Computed values

| compound | space group | case | functional | remark | result | measured |
|---|---|---|---|---|---|---|
| tetragonal BaWO4(101)/SiO2(110) (I-42d) interface | - | - | r2SCAN+rVV10 | - | minimum interfacial distance 1.60 Å; interface dipole barrier -1.79 eV | - |
| Rb2MnH5 | P4/mmm | - | DFT (r2SCAN) | - | dNN(Mn–H) 1.70 Å; dNN(Rb–H) 2.96 Å | - |
| CSi7 | Pm | - | DFT (r2SCAN) | - | volume per atom 17 Å^3/atom | - |
| CuAlCr4Te8 | F-43m | calculated at 600 K | r2SCAN+rVV10 | - | frequency ω at which the normalized cumulative κL of 100 nm grains reaches 50% 46 cm-1; frequency ω at which the normalized cumulative κL of 100 nm grains reaches 90% 89 cm-1 | - |
| NbCuZn | P2_1/m | - | DFT (r2SCAN) | - | ρ × λ (worst axis) 15.5 ×10⁻¹⁶ Ω m² | - |
| Co4CuAgAl2 | Cmmm | +4.5% biaxial strain in the (001) plane | EAM (force field) | - | lowest optical phonon frequency at Γ (imaginary shown as negative) 51.56 cm-1 | - |
| ZnIBr | Ima2 | - | r2SCAN+rVV10 | - | average QTAIM atomic volume of Zn 14.5 Å³; average QTAIM atomic volume of I 48.8 Å³; average QTAIM atomic volume of Br 39.4 Å³ | - |
| Nb4Rh5Zn | P4/mmm | - | DFT (r2SCAN) | - | ρ × λ (worst axis) 9.95 ×10⁻¹⁶ Ω m² | - |
| Mg2PdO4 | Imma | at 300 K | DFT (r2SCAN) | - | lattice heat conductivity 39 W/m-K; isotopically pure lattice thermal conductivity 41 W/m-K; phonon thermal conductivity κph in grains of size 100 nm 17 W/m-K; phononic thermal diffusivity 14 mm²/s; constant-volume heat capacity 2.75 MJ/(m³ K); heat-capacity-weighted mean anharmonic linewidth relative to frequency (%) 0.61 | - |
| Bi2Se | P-3m1 | - | hybrid DFT (HSE06) | doubtful: it includes the strain energy of another functional's geometry | formation enthalpy -0.2 eV per atom | - |
| Nb12IrIn3 | Pmmm | - | DFT (r2SCAN) | - | niobium 4d density of states at the Fermi energy per eV per niobium atom 1.05; iridium 5d density of states at the Fermi energy per eV per iridium atom 0.30; indium 5s density of states at the Fermi energy per eV per indium atom 0.031; indium 5p density of states at the Fermi energy per eV per indium atom 0.25 | - |
| AgCu7 | P-6m2 | at 12 GPa | PET-OMat-S (machine-learned potential) | - | volume per atom 13 Å^3/atom | - |
| Hf4BiSbAs2 | P-6m2 | - | DFT (r2SCAN) | - | EFG tensor eigenvalue Vzz for Bi -7.73 ×10²¹ V/m²; asymmetry parameter η of the Bi EFG tensor 0.00; size of the Bi NMR quadrupolar coupling CQ 78.9 MHz; position of the highest-frequency peak in the bismuth NQR spectrum 13.1 MHz; EFG tensor eigenvalue Vzz for Sb -3.61 ×10²¹ V/m²; asymmetry parameter η of the Sb EFG tensor 0.00 | - |
| Be2Si2As3P | C2 | hole-type charge carriers | HSE06 with spin–orbit coupling | - | Seebeck coefficient at room temperature and a carrier concentration of 1e+18 cm⁻³ 450 μV/K; Seebeck coefficient at room temperature and a carrier concentration of 1e+19 cm⁻³ 262 μV/K; Seebeck coefficient at room temperature and a carrier concentration of 1e+20 cm⁻³ 116 μV/K; Seebeck coefficient at room temperature and a carrier concentration of 1e+21 cm⁻³ 41 μV/K | - |
| Tl2TeBr6 | P4/mnc | - | PBE0 | - | computed minimum direct band gap 3.70 eV | optical gap = 2.06 eV (optical) |
| CrAsO4 | Pnma | - | r2SCAN+U | - | cv at 298 K 0.542 J/g·K | - |
| Ca3MgAu2 | Immm | - | DFT (r2SCAN) | - | ε2^inter(0.5 eV) 68; ε2^inter(0.75 eV) 50; ε2^inter(1 eV) 43; ε2^inter(1.25 eV) 23; ε2^inter(1.5 eV) 15; ε2^inter(2 eV) 12 | - |
| CaIr(BO3)2 | R-3 | - | hybrid DFT (HSE06) | - | computed minimum direct band gap 1.93 eV | - |
| WHBr6 | P-1 | - | r2SCAN+U+rVV10 | - | effective mass of electrons at an angle of 13° to [110] 1.6 m0; me* (18° from [001]) 2.9 m0; effective mass of electrons at an angle of 13° to [1−11] 5.8 m0 | - |
| CuMg2GaSe4 | I-42m | - | DFT (r2SCAN) | - | phonon cutoff frequency 342 cm-1; zone-center wavenumber νLO of the highest longitudinal mode 342 cm-1; centroid of the phonon DOS 172 cm-1; equivalent Debye temperature for the first phonon frequency moment 331 K; largest phonon DOS gap 32 cm-1; zero-point energy (ZPE) 32.1 meV atom⁻¹ | - |
| Ho5Ni2In4 | Pbam | - | DFT (r2SCAN) | - | density of electronic states at εF 0.60 per eV per atom | - |
| perovskite LaLuO3 | - | F substitutional on O, on the 4c site with fractional coordinates (0.45, 0.25, 0.62) | r2SCAN with HSE06 band edges | further charges may be stable | spectral width of the emission at room temperature (h⁺ capture, initial q = -1) 0.62 eV | - |
| Na3MnAs2 | Ibam | - | DFT (r2SCAN) | - | formation enthalpy -0.5 eV per atom | - |
| La3YS4 | C2/m | - | DFT (r2SCAN) | - | number of electrons in occupied 5d states per La atom 2.1; number of electrons in occupied 4f states per La atom 0.2; lanthanum 4f band centre (filled states only, Fermi level at zero) -2.43 eV; number of electrons in occupied 4d states per Y atom 2.0; number of electrons in occupied 3p states per S atom 4.5; sulfur 3p band centre (filled states only, Fermi level at zero) -4.84 eV | - |
| CaF2-type UN2 | - | - | DFT (r2SCAN) | - | density of states effective mass for electrons 4.6 m0; effective density of states in the conduction band at room temperature 2.5e+20 cm^-3; energy separation to the next conduction band 0.54 eV; hole effective mass 1.0 m0; m*_DOS,h 5.3 m0; effective density of states in the valence band at room temperature 3.1e+20 cm^-3 | - |
| YSbSe3 | P2_1/m | Sb on the Se site, Wyck. 2e, frac. coords 0.42 0.25 0.34, defect's lowest-energy growth limit | r2SCAN+rVV10 with HSE06 band edges | - | defect formation energy at the valence band maximum (q = +1) 1.35 eV; defect formation energy at the valence band maximum (q = 0) 1.31 eV; defect formation energy at the valence band maximum (q = -1) 1.75 eV | - |
| LaCu4Si2 | Cmmm | - | DFT (r2SCAN) | - | unscreened intraband plasma energy 5.73 eV; lowest bare plasma energy over all polarisations 5.22 eV; lowest bulk plasmon energy 14.66 eV; percentage of solar radiation absorbed by an opaque slab 40 %; visible transmittance T_vis at a film thickness of 10 nm 30 %; hyperbolic bandwidth 0.00 eV | - |
| β1-K2UF6 | - | calculated at 300 K | r2SCAN+U | - | lattice thermal conductivity (κl) along [100] 1.4 W/m-K; lattice thermal conductivity κl in the b direction 1.4 W/m-K; κph ∥ c 3.5 W/m-K | - |
| HgAs | R-3m | - | r2SCAN+rVV10 shifted to the HSE06 gap | - | long-wavelength refractive index 3.81; optical permittivity ε_opt 14.5; n(589 nm) 5.09; static electronic birefringence 0.072; Δn at 589 nm 0.565; direct-transition absorption onset at α = 1 × 10⁴ cm⁻¹ 1.44 eV | - |
| Mg2Pt3Al9 | Cmcm | - | DFT (r2SCAN) | - | volume per atom 16 Å^3/atom | - |
| Cu2HgSnTeSe3 | Cm | - | DFT-PBEsol | - | formation enthalpy -0.2 eV per atom | - |
| Sc3PtGa5 | P-62m | - | DFT (r2SCAN) | - | λ 0.16; percentage of the electron-phonon coupling constant λ from the three lowest branches 15 %; critical temperature for superconductivity 0.00 K; Tc^aniso 0.00 K; electronic specific heat coefficient γ including electron-phonon enhancement 5.6 mJ/(K² mol of formula units); N_↑(EF) + N_↓(EF) 0.23 per eV per atom | - |